DFT results

Crystal & Symmetry & System & Method & Remark & Result & observed \\
\hline
(10$\bar{1}$1) ScAlTeO$_6$ surface & P$\bar{3}$1c & outermost layer half a layer of ScO$_2$, subsurface Al, from the bulk band edges & hybrid DFT (HSE06) & - & E$_{vac}$ − E$_{VBM}$ 7.91 eV & - \\
tungsten (110)/niobium monoxide (110) (niobium monoxide type) & - & - & r2SCAN+rVV10 & - & reversible work per unit area to separate the interface into two free surfaces 3.72 J/m^2; metal–substrate work of adhesion W$_a$ (not exceeding 2σ_metal) 3.72 J/m^2; contact angle 93 deg; separation between the metal and substrate slabs 1.82 Å & - \\
YIr$_3$B$_2$ & P6/mmm & - & DFT (PBEsol) & - & V/N 13.2 Å³/atom & YIr3B2 (C2/m): volume = 13.18 Å³/atom (diffraction) \\
Ca$_2$IrGa$_{12}$ & P4/mmm & - & DFT (r2SCAN) & - & reflectance (λ = 450 nm) 61 %; reflectance (λ = 550 nm) 60 %; reflectance (λ = 633 nm) 56 %; reflectance (λ = 650 nm) 55 % & - \\
YCu3O4 & Pm-3n & - & DFT (r2SCAN) & - & average on-site plus induced spin moment μ$_s$ per Cu 0.66 μ_B & - \\
KNdS$_2$ & R$\bar{3}$m & N$_\text{S}$ center & r2SCAN+rVV10 with HSE06 band edges & further charges may be stable & zero-phonon line for electron capture in charge state 0 2.19 eV; lattice relaxation energy for electron capture by the 0 charge state 0.58 eV; mean energy of the phonons coupled to electron capture by a center of charge 0 27 meV; lower-bound estimate of the Huang–Rhys parameter S for electron trapping in charge state 0 21.1; classical energy barrier to non-radiative electron capture by the defect in charge state 0 1.12 eV; emission maximum assuming radiative electron capture by a center of charge 0 1.61 eV & - \\
(100) Sr$_2$PdSn$_6$ surface & Cmce & - & DFT (PBEsol) & - & work function Φ 3.10 eV & - \\
InGaAlSb$_3$ & Imm2 & Mg$_\text{Ga}$ center & hybrid DFT (HSE06) & - & (0/-1) CTL above the VBM 0.02 eV; (0/-1) CTL below the CBM 0.93 eV & - \\
amorphous Hf37Al33Sc30 oxide & - & - & r2SCAN+rVV10 & a learned potential made the glass; this method failed its lab check; its conductivities tend to be low & Allen-Feldman thermal conductivity at 300 K 0.949 W/m·K; coefficient of thermal diffusivity at 300 K 0.376 mm²/s & - \\
RaIrF6 & R-3 & - & DFT (r2SCAN) & - & magnetic moment at the Ir site 0.51 μ_B & - \\
FrCuS & Cmcm & - & r2SCAN+rVV10 & - & formation energy per atom -0.89 eV per atom & - \\
Mg$_2$Pd$_6$BAs & P$\bar{1}$ & - & DFT (r2SCAN) & - & d$_{NN}$(Pd–B) 2.05 Å; d$_{NN}$(Pd–As) 2.41 Å; d$_{NN}$(Mg–Pd) 2.69 Å & - \\
D024 DyAl$_3$ & - & - & DFT (r2SCAN) & - & average atomic basin volume of dysprosium from Bader analysis 17.3 Å3; average atomic basin volume of aluminum from Bader analysis 19.7 Å3 & - \\
BaAl(BO$_3$)F$_2$ & P$\bar{6}$2c & - & DFT (r2SCAN) & - & formation energy per atom -3.45 eV per atom & - \\
YScGa$_3$ & Cmcm & - & DFT (r2SCAN) & - & magnetic moment 0.00 μ_B/atom & - \\
Co$_3$Ir & Imm2 & - & DFT (r2SCAN) & - & log-log slope of magnetic moment versus volume 1.11; bulk modulus 241 GPa & - \\